Calculated properties

Ni$_{2}$IrZn$_{6}$ in P$\bar{3}$m1, No. 164 was studied in DFT-r2SCAN, where its states at Fermi level with spin-orbit coupling equals 0.45 per eV per atom and its cohesive energy with spin-orbit coupling equals 2.86 eV/atom.

MgCdZn$_{2}$O$_{4}$ in I$\bar{4}$m2, No. 119 was studied in HSEsol, where its mean electron mass equals 0.23 electron masses.

Fluorine replacing oxygen in V$_{2}$O$_{5}$ (vanadium pentoxide) in C2/m, No. 12 (4i Wyckoff site with reduced coordinates (0.15, 0, 0.48)) was studied in r2SCAN+rVV10 with HSE06 band edges (remark: further charges may be stable), where its emission width at 300 K (hole capture at charge 0) equals 0.43 eV.

Within r2SCAN with HSE06 band edges, Ca vacancy in Ca4Nb2O9 in P21/c (site 4e at 0.41 0.05 0.16, in the growth that favours it most) (remark: By its imaginary polar vibration the perfect crystal would distort at 0 K, and these numbers are for the undistorted form) is found to have a formation energy with Fermi level in mid gap of 1.07 eV.

Within DFT-r2SCAN, Sc$_{5}$Ir$_{4}$Si$_{10}$ (210) in P4/mbm, No. 127 (terminated by a half-occupied layer of Si over ScIr (out of ScIr$_{2}$), Si, ScSi, ScSi, a half-occupied layer of Si and Si) is found to have a work function of 4.5 eV.

Rh$_{2}$Pt$_{2}$Zn in C2/m, No. 12 was studied in DFT-r2SCAN, where its states at the Fermi level per eV per atom of its element (Rh 4d) equals 1.33, its states at the Fermi level per eV per atom of its element (Pt 5d) equals 0.71 and its states at the Fermi level per eV per atom of its element (Zn 3d) equals 0.017.

Within r2SCAN+rVV10 with HSE06 band edges, Ga vacancy in Sc3GaTe6 in Cmc21 is found to have a transition level above valence band (+1/-1) of 0.25 eV, a transition level below conduction band (+1/-1) of 0.80 eV, a transition level above valence band (-1/-3) of 0.53 eV and a transition level below conduction band (-1/-3) of 0.53 eV.

C$_{26}$H$_{28}$Cl$_{2}$N$_{4}$O$_{2}$RuS$_{2}$ in C2, No. 5 was studied in r2SCAN+rVV10, where its energy above hull equals 263 meV/atom, its cohesive energy equals 4.81 eV/atom and its density equals 1.70 g/cm³.

CrCoPt$_{2}$ in P4/mmm, No. 123 was studied in DFT-r2SCAN, where its net moment equals 1.4 μB per atom.

MoOF$_{4}$ (molybdenum oxytetrafluoride) in P4/n, No. 85 was studied in DFT-r2SCAN, where its shear modulus equals 9 GPa and its Young's modulus equals 21 GPa.

As measured, LuAgSe2 (orthorhombic, AgErSe2 type, P212121) has a density of 7.64 g/cm³ (X-ray density). LuAgSe$_{2}$ in P$\bar{3}$m1, No. 164 was studied in DFT-r2SCAN, where its energy above hull equals 10 meV/atom, its cohesive energy equals 4.41 eV/atom and its density equals 7.87 g/cm³.

In experiments on NbO2 (I41/a), the density is 5.9 g/cm³ (single crystal, 293 K). In experiments on NbO2 (distorted rutile (alpha), I41/a), the bulk modulus is 236 GPa (single crystal, ultrasonic measurements). In experiments on NbO2 (tetragonal, I41/a), the shear modulus is 97.19 GPa (296 K, Hill average from single-crystal constants, ultrasonic pulse) and the Poisson's ratio is 0.318 (298 K, Hill average from single-crystal constants, ultrasonic pulse). NbO$_{2}$ (niobium dioxide) in P2$_{1}$/c, No. 14 was studied in DFT-r2SCAN, where its shear modulus equals 96.7 GPa, its Young's modulus equals 255 GPa, its Poisson ratio equals 0.32, its density equals 6.37 g/cm³, its hydrostatic bulk modulus equals 228 GPa and its universal anisotropy index equals 0.38.

Within r2SCAN+U, NiGaAlO$_{4}$ in Imma, No. 74 (temperature: 300 K) is found to have a cubic forces at classical thermal displacements percent of harmonic of 14, a four phonon percent of heat carrying phonons scattering of 2 and a tunnelling percent of conductivity of 1.

KNa2SbCl6 in R3 was studied in r2SCAN+rVV10, where its shear modulus equals 6.6 GPa, its Young's modulus equals 17.9 GPa, its Poisson ratio equals 0.36, its density equals 2.53 g/cm³, its hydrostatic bulk modulus equals 21.0 GPa and its universal anisotropy index equals 0.68.

Within r2SCAN shifted to the HSE06 gap, Cr$_{2}$GeVS$_{6}$ in R3, No. 146 is found to have a calculated onset above band gap of 0.10 eV, an onset of direct absorption at 10 per μm of 1.34 eV, a direct absorption at 589 nm of 25 per μm and an efficiency of an ideal solar cell 0.5 μm thick by direct absorption of 28.9 %.

Within r2SCAN with spin–orbit coupling, CoIn in P6/mmm, No. 191 is found to have a spin magnetisation of 0.54 T.

SrPdAgZn in R3m was studied in DFT-r2SCAN, where its field gradient Vzz (Sr) equals -5.75 ×10²¹ V/m², its field gradient's asymmetry (Sr) equals 0.00, its quadrupole coupling size (Sr) equals 42.4 MHz, its highest NQR line (Sr) equals 7.06 MHz, its field gradient Vzz (Pd) equals 6.56 ×10²¹ V/m² and its field gradient's asymmetry (Pd) equals 0.00.

Within G0W0 from r2SCAN (with r2SCAN's spin-orbit coupling added), Cd4TeSeS2 in I-42m is found to have a calculated least direct gap by G0W0 with spin-orbit coupling of 1.68 eV and a calculated excess of the least direct gap over the band gap by G0W0 with spin-orbit coupling of 0.00 eV.

Nb$_{2}$Ir$_{2}$InSb in I$\bar{4}$2d, No. 122 was studied in HSE06 with spin–orbit coupling, where its undoped Seebeck coefficient with scattering by density of states (600 K) equals -204 μV/K and its undoped Seebeck coefficient with scattering by density of states (900 K) equals -204 μV/K.

Within PET-OMat-S (machine-learned potential), V$_{2}$CrMn$_{3}$ in R$\bar{3}$m, No. 166 is found to have a lowest optical phonon at the zone centre (negative if imaginary) of 166.1 cm⁻¹.

CrWCo$_{10}$ in Cm, No. 8 was studied in DFT-PBEsol (remark: doubtful), where its volume equals 11 Å³ per atom.

Within DFT-r2SCAN, BaTe$_{3}$O$_{8}$ in C2/c, No. 15 is found to have an electrons per atom (filled shells, O 2p) of 5.1 and a band centre from the valence band top (filled shells, O 2p) of -2.37 eV.

Within Boltzmann equation in r2SCAN+U, with P's mass set to 74.9, antipovite (Cu$_{5}$O$_{2}$(PO$_{4}$)$_{2}$) (temperature: 300, mass of: P, mass: 74.9) is found to have a mean width of the phonons, as a share of their frequency, at 300 K by the Boltzmann equation in r2SCAN+U, with one element's mass changed of 5.86 %, a share of the lattice thermal conductivity that is tunnelling between modes at 300 K by the Boltzmann equation in r2SCAN+U, with one element's mass changed of 32.01 %, a share of the heat-carrying phonons' scattering that is by four-phonon collisions at 300 K by the Boltzmann equation in r2SCAN+U, with one element's mass changed of 26.4 % and a free path beyond which half of the heat is carried at 300 K by the Boltzmann equation in r2SCAN+U, with one element's mass changed of 2.7 nm.

Within r2SCAN0, ScMoO4 in P2/c is found to have a net moment of 0.0 μB per atom.

The random-alloy phase of GaN$_{0.933}$Sb$_{0.067}$ in F$\bar{4}$3m, No. 216 was studied in DFT-r2SCAN, where its volume equals 12 Å³ per atom.

Within r2SCAN+rVV10, Bi$_{2}$Sn$_{2}$Te$_{5}$ in P$\bar{3}$m1, No. 164 is found to have a nearest neighbours (Sn–Te) of 2.97 Å and a nearest neighbours (Bi–Te) of 3.07 Å.

Within DFT-r2SCAN, Ag$_{2}$GeTe$_{3}$ in Imm2, No. 44 is found to have a work of adhesion to sapphire(0001) by r2SCAN of 0.19 J/m², an energy of the interface with sapphire(0001) by r2SCAN of 1.90 J/m² and a wetting ratio with sapphire(0001) by r2SCAN of 0.46.

Within DFT-r2SCAN, ZnGeTeO6 in P-31c is found to have an energy above hull of 9 meV/atom, a cohesive energy of 4.17 eV/atom, a density of 6.19 g/cm³ and a formation energy with spin-orbit coupling of -1.426 eV/atom.

Experiment gives Bi2Se3 (R-3m) a thermal conductivity of 2.5 W/(m K) (in the basal plane, 300 K) and a thermal conductivity of 0.024 W/(cm K) (298 K, lattice part). Bi2Se3 in R-3m was studied in r2SCAN+rVV10, where its lattice thermal conductivity along a at 300 K by the Boltzmann equation in r2SCAN equals 2.66 W/(m K), its lattice thermal conductivity along b at 300 K by the Boltzmann equation in r2SCAN equals 2.66 W/(m K), its lattice thermal conductivity along c at 300 K by the Boltzmann equation in r2SCAN equals 0.80 W/(m K), its free path beyond which half of the heat is carried at 300 K by the Boltzmann equation in r2SCAN equals 33.4 nm, its mean lattice thermal conductivity with one isotope of each element at 300 K by the Boltzmann equation in r2SCAN equals 2.04 W/(m K) and its share of the heat-carrying phonons' scattering that is by four-phonon collisions at 300 K by the Boltzmann equation in r2SCAN equals 6.0 %.

Mobile holes (h⁺) in CaSn$_{2}$F$_{6}$ in P$\bar{1}$, No. 2 was studied in HSE06 with spin–orbit coupling, where its highest power factor over relaxation time (300 K) equals 11 ×10¹⁰ W/(m K² s), its highest power factor over relaxation time (600 K) equals 17 ×10¹⁰ W/(m K² s) and its highest power factor over relaxation time (900 K) equals 19 ×10¹⁰ W/(m K² s).

Within r2SCAN+rVV10 with HSE06 band edges, I4/mmm Pt2Si(112) on F-43m ScAuSn(110) (remark: this method failed a lab check: a barrier's change between two metals on one substrate) is found to have an electron barrier of 0.21 eV and a hole barrier of -0.06 eV.

Within DFT-r2SCAN, CaMg$_{9}$Pd$_{3}$ in C2/m, No. 12 is found to have an electrons per atom (filled shells, Pd 4d) of 9.7 and a band centre from the Fermi level (filled shells, Pd 4d) of -3.13 eV.